When a two-dimensional crystal of indium monosulfide is calculated with PBEsol, the lowest optical phonon at the zone centre (negative if imaginary) is 43.76 cm⁻¹.
We ran r²SCAN on Zr2RuPd (P4/mmm) and found that its reflectance (450 nm) is 42 %, its reflectance (550 nm) is 47 %, its reflectance (633 nm) is 54 % and its reflectance (650 nm) is 54 %.
We ran r²SCAN on CuNaO3Sn (Pnma) and found that its quadrupole coupling size (Cu) is 46.9 MHz, its highest NQR line (Cu) is 23.5 MHz, its field gradient Vzz (Sn) is 9.94 ×10²¹ V/m² and its field gradient's asymmetry (Sn) is 0.89.
When AlB6BiO18Sr6 (R-3) is calculated with HSE06, the energy of formation is -2.8 eV/atom.
We ran HSE06 on Sb2SnTe4 (P2/m) (remark: without spin-orbit coupling) and found that its calculated band gap is 0.0 eV.
When magnesium silver antimonide (F-43m) is calculated with r²SCAN+rVV10, the permittivity at 633 nm (ε1) is 17 and the permittivity at 633 nm (ε2) is 11.
When ScHfN2 (R-3m) is calculated with PBEsol with the coupling to phonons, the Sommerfeld coefficient γ is 2.91 mJ/(mol K²).
When AlCa2Sr(110) surface (P4mm) (slab thickness = 10.9 Å) is calculated with AM05, the work function is 1.8 eV.
When FePt5 (P-62m) is calculated with r²SCAN, the sizes of spin moments (with spin-orbit coupling, Fe) is 3.54 μB, the sizes of spin moments (with spin-orbit coupling, Pt) is 0.35 μB and the net spin moment (with spin-orbit coupling) is 5.12 μB per formula unit.
When Cu2HgSSiTe3 (Cm) is calculated with HSE06 + spin-orbit coupling, the undoped Seebeck coefficient (best conducting, 600 K) is -34 μV/K, the undoped Seebeck coefficient (best conducting, 900 K) is -98 μV/K, the undoped Seebeck coefficient (second, 600 K) is -342 μV/K, the undoped Seebeck coefficient (second, 900 K) is -247 μV/K, the undoped Seebeck coefficient (third, 600 K) is -331 μV/K and the undoped Seebeck coefficient (third, 900 K) is -204 μV/K.
We ran r²SCAN+rVV10 on Cs4HSeBr (I4mm) and found that its distance to the next valence band is 0.13 eV.
When the GeO2(110) (rutile structure)–Pd(111) interface is calculated with r²SCAN+rVV10, the spacing is 1.91 Å.
When FrFeCl3 (C2/c) is calculated with r²SCAN+U+rVV10, the sizes of spin moments (with spin-orbit coupling, Fe) is 3.60 μB.
We ran Boltzmann equation in PET-MAD, on a structure that the potential relaxed and DFT didn't on CaCdSb2Sr (Cmc21) (temperature: 300) and found that its mean lattice thermal conductivity at 300 K by the Boltzmann equation in a learned potential is 0.96 W/(m K), its lattice thermal conductivity in its best direction at 300 K by the Boltzmann equation in a learned potential is 1.28 W/(m K), its lattice thermal conductivity in its worst direction at 300 K by the Boltzmann equation in a learned potential is 0.75 W/(m K), its ratio of the best direction's lattice thermal conductivity to the worst's at 300 K by the Boltzmann equation in a learned potential is 1.71, its mean lattice thermal conductivity with one isotope of each element at 300 K by the Boltzmann equation in a learned potential is 0.96 W/(m K) and its mean width of the phonons, as a share of their frequency, at 300 K by the Boltzmann equation in a learned potential is 3.14 %.
When TaCuAu (P-6m2) is calculated with r²SCAN, the states at the Fermi level is 0.30 per eV per atom.
When Al2TaC2 (C2/m) (C2/m order) is calculated with PBEsol, the bulk modulus is 188 GPa.
We ran r²SCAN on Al2Au5Zn5 (R-3m) and found that its resistivity times mean free path along worst axis is 18.8 ×10⁻¹⁶ Ω m².
When a random solid solution of BaxSr1−xS3 (x = 0.5) (P-421m) is calculated with HSE06, the calculated band gap is 2.5 eV.
When BrNNp (R-3m) is calculated with HSE06, the calculated least direct gap is 1.80 eV.
We ran r²SCAN+rVV10 on a random solid solution of CdxMg1−xSe (x = 0.886) (P63mc) and found that its energy of formation is -0.8 eV/atom.
We ran r²SCAN on BiScO4 (I41md) and found that its energy of formation is -2.1 eV/atom.
When cubic PbF2(110) on a monoclinic ZnWO4(110) substrate is calculated with r²SCAN+rVV10, the work of separation is 0.585 J/m², the shortest distance across is 1.88 Å and the interface dipole is -2.17 eV.
When CaSe2Te2Y2(111) surface (P2/m) (terminated by Se over CaY2Te2, from the bulk band edges) is calculated with HSE06, the surface ionization energy is 5.4 eV.
When Ba4SrZn (P4/mmm) is calculated with r²SCAN, the energy of formation is -0.1 eV/atom.
We ran r²SCAN on Au5Zn (Cmmm) and found that its volume is 17 Å³/atom.
When AgAuK4P2 (C2/m) is calculated with r²SCAN+rVV10, the energy above hull is 0.0 meV/atom, the cohesive energy is 2.73 eV/atom, the density is 3.99 g/cm³ and the formation energy with spin-orbit coupling is -0.512 eV/atom.
When AgS3YYb (C2/m) is calculated with r²SCAN, the colour CIELAB (L*) is 54, the colour CIELAB (a*) is 0.00, the colour CIELAB (b*) is -6 and the colour CIELAB (C*) is 6.
When Co2YZn5 (Immm) is calculated with r²SCAN, the plasma frequency is 3.74 eV, the rms Fermi velocity is 4.64 ×10⁵ m/s, the resistivity times mean free path is 17.1 ×10⁻¹⁶ Ω m², the lowest plasma frequency is 3.18 eV, the highest plasma frequency is 4.41 eV and the resistivity times mean free path along best axis is 12.8 ×10⁻¹⁶ Ω m².
When geversite (platinum diantimonide) is calculated with vdW-DF3-opt2, the lattice constant a is 6.520 Å. When PtSb2 (Pa-3) is measured, a = 6.44 Å.
When the AlN(11−20) (wurtzite type)–Sb(0001) interface is calculated with r²SCAN+rVV10, the spacing is 2.41 Å.
We ran HSE06 on a Mg(Ga)-Be(Ga) pair in β-gallium oxide and found that its binding energy (positive if they attract) (Be_Ga(0) + Mg_Ga(0) → Be_Ga–Mg_Ga(0)) is 0.70 eV, its binding energy (positive if they attract) (Be_Ga(0) + Mg_Ga(-1) → Be_Ga–Mg_Ga(-1)) is 0.05 eV and its binding energy (positive if they attract) (Be_Ga(-1) + Mg_Ga(-1) → Be_Ga–Mg_Ga(-2)) is -0.37 eV.
When BaEu2O10Si3 (P21/m) is calculated with r²SCAN shifted to the HSE06 gap, the refractive index at 589 nm (along b) is 1.72, the refractive index at 589 nm (nearly perpendicular to the bc plane) is 1.72 and the refractive index at 589 nm (at 4° from c) is 1.81.